First-principles data

[r2SCAN+rVV10] PdSe (P42/m): volume = 20 A^3/atom [experiment: PdSe (P42/mbc): volume 19.50 Å³/atom (153 K, diffraction)]
[r2SCAN+rVV10] HgGe2Bi2 (P21/m): volume = 28 A^3/atom
[DFT-PBEsol] BaLuAgS3 (Cmcm), (001) biaxial strain, ε = +1%: volume = 23 A^3/atom
[DFT-PBEsol] CsClI6 (R-3m): volume = 44 A^3/atom